| Element | Ionization potential (eV) |
|---|---|
| iodine | 10.45 |
| rhenium | 7.83 |
| sodium | 5.14 |
| tungsten | 7.86 |
| hafnium | 6.83 |
| fluorine | 17.42 |